DFT-PBE predicts that sphalerite zinc selenide (ε_biax = +2.4% in the (001) plane) has a lowest optical phonon frequency at Γ (imaginary shown as negative) of 202.8 cm-1.

When ThTe (CsCl type, Pm-3m) is measured, the density is 10.61 g/cm³ (X-ray density). DFT-r2SCAN predicts that hexagonal thorium monotelluride (ThTe) in P6_3/mmc, #194 has a density of 9.56 g cm⁻³, an E_coh of 5.34 eV atom⁻¹ and a DOS(E_F) of 0.633 per eV per atom.

DFT-PBE gives tetragonal HfSnC2 in P-4m2, #115 a m_h* (harmonic average over directions) of 0.583 m₀.

DFT-r2SCAN gives hexagonal Hf2Zr3Sb4 in P6_3/mcm, #193 a density of 9.37 g cm⁻³, an E_coh of 5.12 eV atom⁻¹ and a DOS(E_F) of 0.64 per eV per atom.

DFT (LDA) predicts that a V_Si^{0} center in trigonal ordered Si0.5Ge0.5 in P3m1, #156 (36-atom supercell) has a computed HOMO-LUMO gap of 0.000 eV.

DFT-r2SCAN predicts that orthorhombic AgAlSi2O6 in Fmm2, #42 has a density of 2.56 g cm⁻³, a signed distance to the hull of all other phases (positive above) of 62 meV per atom and an E_coh of 5.91 eV atom⁻¹.

DFT-r2SCAN gives cubic Nb6IrPt in Pm-3, #200 a density of 11.42 g cm⁻³, a signed distance to the hull of all other phases (positive above) of -3 meV per atom, an E_coh of 6.90 eV atom⁻¹ and a DOS(E_F) of 0.88 per eV per atom.

VASP (PBEsol with hybrid band edges) gives ZnTe, doped with 10^20.2 cm⁻³ As, grown at 1000 °C with anion share 0.5 and 10^−1 bar of hydrogen, annealed at 500 °C a log10 hole carrier concentration (cm-3) of 19.95, a compensating charge density (log10 of the value in cm⁻³) of 19.57 and a supersaturation (μ − μ_sat) of 0.416 eV.

DFT-HSE06 predicts that antifluorite sodium selenide has a computed band-gap energy of 3.0 eV.

r²SCAN+rVV10 predicts that cubic double perovskite lead scandium tantalate has a volume of 13 Å³ per atom.

Measurements on Ba2FeWO6 (I4/m) find an ordered moment of 3.49 μB (for Fe, 10 K, neutron powder diffraction). r²SCAN+U gives tetragonal Ba2FeWO6 in I4/mmm, #139 a largest site-resolved magnetic moment of 3.45 μ_B, a magnetic polarization J of 0.00 T and an E(lowest non-FM order) − E(FM) of -9 meV per magnetic atom.

DFT-r2SCAN predicts that triclinic potassium bicarbonate (KHCO3) in P1, #1 has a density of 2.09 g cm⁻³ and an E_coh of 4.83 eV atom⁻¹.

In the lab, InSe (phase not stated) shows a formation enthalpy of -28.2 kcal/mol (298 K, combustion calorimetry). vdW-DF3-opt2 predicts that β-indium monoselenide in P6_3/mmc, #194 has an E_f of -0.5 eV atom⁻¹.

r²SCAN+U predicts that triclinic Fe4Mo3O13 in P1, #1 has a net spin moment of 0.4 μB per atom.

DFT-PBEsol predicts that orthorhombic CeThPoO6 in Imm2, #44 has an E_f of -2.8 eV atom⁻¹.

DFT-r2SCAN gives tetragonal GdOs4B4 in P4_2/n, #86 an E_f of -0.4 eV atom⁻¹.

DFT-PBE gives orthorhombic CrGaB in Cmcm, #63 a density of 7.00 g cm⁻³, a signed distance to the hull of all other phases (positive above) of 146 meV per atom, an E_coh of 4.54 eV atom⁻¹ and a DOS(E_F) of 0.39 per eV per atom.

DFT-HSE06 gives trigonal SrFeZn2H8 in P-3m1, #164 a computed band-gap energy of 3.5 eV.

PBE+D3(BJ) gives trigonal GeSSe in P3m1, #156 a C44 of 10.99 GPa.

DFT-r2SCAN gives orthorhombic NbCoAl in Cmcm, #63 an E_f of -0.4 eV atom⁻¹.

Experiment gives unstrained Mg (hcp, P63/mmc) a highest zone-centre phonon of 7.23 THz (290 K, Γ3+ mode, from force-constant fit to measured phonon data). DFT-PBEsol gives hcp magnesium in P6_3/mmc, #194 (ε_biax = +4.5% in the (10-10) plane) (remark: doubtful; without LO-TO splitting) a maximum zone-center phonon frequency (no LO-TO splitting) of 214 cm-1.

r²SCAN+rVV10 gives Cs2Cu2TiSe4 in P42/mcm a density of 5.20 g cm⁻³, a signed distance to the hull of all other phases (positive above) of -61 meV per atom and an E_coh of 3.99 eV atom⁻¹.

optB86b-vdW predicts that monoclinic SnP2F2 in Pm, #6 has a volume of 19 Å³ per atom.

GFN1-xTB (tight binding) gives ZB indium phosphide (+2% strain along [111], no Poisson relaxation) a lowest optical phonon frequency at Γ (imaginary shown as negative) of 318.6 cm-1.

LAK gives cubic KTaSe3 in Pm-3m, #221 a computed band-gap energy of 0.0 eV.

DFT-r2SCAN gives the (101) facet of monoclinic Ba2Pt2SiP in P2_1, #4 a surface energy γ of 0.8 J/m^2.

DFT-HSE06 predicts that FeAlSb2O8 in P2/m has a computed direct gap E_g^dir of 3.54 eV and a density of 5.94 g cm⁻³.

PBE0 gives tetragonal lead fluorobromide (PbBrF) in P4/nmm, #129 a computed band-gap energy of 4.2 eV.

r²SCAN+rVV10 gives rhombohedral Cs2AgFeBr6 in R-3m, #166 a net spin moment of 0.0 μB per atom.

r²SCAN+rVV10 predicts that orthorhombic BaZnS2 in Cmc2_1, #36 has a density of 4.54 g cm⁻³ and an E_coh of 4.22 eV atom⁻¹.

r²SCAN+rVV10 predicts that rhombohedral TlErTe2 in R-3m, #166 has an E_f of -1.2 eV atom⁻¹.

PBEsol+DMFT at 600 K with U = 6.8 eV and a fixed double counting, paramagnetic predicts that tetragonal Co2IrPd2 in I4/mmm, #139 (u: 6.8, double counting: fixed, kelvin: 600) has a PM-state E_gap (DMFT) of 0.0 eV, a DMFT mass enhancement of 2.1, a Sommerfeld parameter γ per f.u. in dynamical mean-field theory (DMFT) of 44.9 mJ/(mol K²), a max. long-lived local moment m_z (DMFT, PM phase) of 1.0 μ_B and a max. local √⟨m_z²⟩ (DMFT) of 1.72 μ_B.